{"formula": "ordered Zr2Ta0.5Nb0.5N3", "sg": "Pm, No. 6", "xc": "r2SCAN meta-GGA", "volume per atom [A^3/atom]": 12}
{"formula": "TiAu4", "sg": "I4/m, No. 87", "case": "under uniaxial strain of -3% in the [110] direction", "xc": "HSE06 hybrid DFT", "volume per atom [A^3/atom]": 17}
{"formula": "LiNpCl5", "sg": "C2/c, No. 15", "xc": "r2SCAN+rVV10", "volume per atom [A^3/atom]": 29}
{"formula": "CaZn2As2", "sg": "P-3m1, No. 164", "xc": "r2SCAN meta-GGA", "volume per atom [A^3/atom]": 21, "measured": "volume 21.03 Å³/atom (diffraction)"}
{"formula": "WMo2Se2Te4", "sg": "P3m1, No. 156", "case": "biaxial ε∥ = +2%, (0001) plane", "xc": "r2SCAN+rVV10+SOC", "volume per atom [A^3/atom]": 25}
{"formula": "ordered BiSbS1.5Te1.5", "sg": "Pm, No. 6", "xc": "rVV10", "volume per atom [A^3/atom]": 31}
{"formula": "HfSnO4", "sg": "I-4m2, No. 119", "case": "biaxial ε∥ = +0.8%, (110) plane", "xc": "PET-OMAD-S (machine-learned potential)", "volume per atom [A^3/atom]": 14}
{"formula": "RaPtCl6", "sg": "R-3m, No. 166", "xc": "DFT (PBEsol)", "volume per atom [A^3/atom]": 26}